K3LuNb2O8 (space group P-3m1, no. 164) by LDA => computed smallest direct gap 4.330 eV
Al2AsBi (space group I-42d, no. 122), (110) face, slab thickness = 6.4 Å by HSE12+SOC => computed smallest direct gap 0.597 eV
ordered W0.25Mo0.75Se2 (space group P-6m2, no. 187), -3% biaxial strain parallel to (0001) by HSE06+D3 => computed smallest direct gap 2.235 eV, hole mass (harmonic mean over directions) 0.669 m_e, energy relative to the unstrained cell 29.81 meV/atom, mean in-plane stress, positive in tension -8.165 GPa
Ba2ZnO3 (space group Immm) by TASK => computed smallest direct gap 1.885 eV
Hg2Zn2SeTe3 (space group P3m1, no. 156) by TASK => computed smallest direct gap 0.412 eV
RbTlI2O6 (space group Pm) by HSE12s => computed smallest direct gap 4.231 eV, hole mass (harmonic mean over directions) 0.860 m_e
Cd4Hg2SeSTe4 (space group C222, no. 21), (001) biaxial strain, ε∥ = +1%, ε⊥ = 0 by CAM-B3LYP => computed smallest direct gap 3.070 eV
InGa2B2N5 (space group R3m, no. 160), under an applied pressure of 1.5 GPa by HISS => computed smallest direct gap 3.043 eV
Cd2Hg2ZnSe5 (space group I-4m2, no. 119), (100) face, slab thickness = 4.2 Å by HISS => computed smallest direct gap 2.511 eV
oxygen difluoride (space group I4_1/amd, no. 141), under an applied pressure of 1 GPa by DD-r²SCANH => computed smallest direct gap 11.61 eV
Ag2HgGeTe4 (space group I-4, no. 82), +0.75% biaxial strain parallel to (001) by B1WC (remark: doubtful: the gap is so narrow that the bands may be crossed or inverted) => computed smallest direct gap 0.088 eV
BeCd3S3Se (space group P3m1, no. 156), under an applied pressure of 1 GPa by HSE06 => computed smallest direct gap 1.968 eV
GeSi2 (space group Imma) by LDA => computed smallest direct gap 0.838 eV
W3Se2Te4 (space group P3m1, no. 156) by HSE06 => computed smallest direct gap 0.735 eV
C6H16Al2Cl4N2 (space group P-1, no. 2), -0.5% strain applied along the [010] axis by r²SCAN+D3(BJ) => computed smallest direct gap 6.329 eV
ordered Al0.5In0.5N (space group P3m1, no. 156) by LAK => computed smallest direct gap 1.627 eV [measured: Al0.5In0.5N (alloy, wurtzite, P63mc): optical gap = 2.56 eV (film, sputtered on sapphire, degenerate n-type 10^20-10^21 cm-3, Burstein-Moss shifted)]
KNaSr2Cl6 (space group R3, no. 146), uniaxial strain ∥ [11-20]: +2.25%, transverse dimensions constant by PBEsol+D3(BJ) => computed smallest direct gap 5.319 eV
lithium niobite (LiNbO2), -2% strain applied along the [11-20] axis by r²SCANh => computed smallest direct gap 2.252 eV
CsCuCdSe2 (space group Cmme, no. 67) by PBE0 => computed smallest direct gap 3.804 eV
MgCdZn2Te4 (space group R3m, no. 160), (11-20) face, slab thickness = 11.0 Å by PBEsol => computed smallest direct gap 1.690 eV
TiMnIrSn (space group F-43m, no. 216) by HSE12 => computed smallest direct gap 2.339 eV, hole mass (harmonic mean over directions) 0.375 m_e
Cs3RbCu2P2 (space group Pm, no. 6), -1.2% biaxial strain parallel to (100) by LDA => computed smallest direct gap 0.875 eV
Hg3Zn3S4Se2 (space group P3m1), +1.5% uniaxial strain along [11-20] by B3PW91 => computed smallest direct gap 1.017 eV
LuSbO4 (space group C2/m, no. 12) by SCAN+rVV10 => computed smallest direct gap 3.391 eV
Zn8SeTe7 (space group P3m1), -2% biaxial strain in the (10-10) plane by HSE06 => computed smallest direct gap 1.597 eV, energy relative to the unstrained cell 6.782 meV/atom, mean in-plane stress, positive in tension -1.951 GPa
rutile-type zirconia, +1% biaxial strain parallel to (001) by MS-PBEl => computed smallest direct gap 3.919 eV [measured: unstrained ZrO2 (monoclinic, P21/c): smallest direct gap = 5.3 eV (electron energy loss spectroscopy)]
CsNaPtAs2 (space group Cmcm), (100) surface, 6.8 Å film by HSE06 => computed smallest direct gap 1.196 eV
Rb2TlCl5 (space group I4mm, no. 107) by B3PW91 => computed smallest direct gap 3.974 eV, median energy of the optical transitions 10.72 eV
GaAl2As2Sb (space group I-4m2, no. 119), under an applied pressure of 1.5 GPa by RS-DDH => computed smallest direct gap 1.615 eV
C4Si (space group R3m, no. 160), -2.4% strain applied along the [0001] axis by PBEsol => computed smallest direct gap 3.148 eV
TlPS2Se2 (space group P1, no. 1) by HSE06 => computed smallest direct gap 2.120 eV
hafnium germanate (space group Cmmm, no. 65), -3.6% biaxial strain parallel to (100) by HSE06 => computed smallest direct gap 3.557 eV, median energy of the optical transitions 12.62 eV, energy relative to the unstrained cell 54.23 meV/atom, mean in-plane stress, positive in tension -23.88 GPa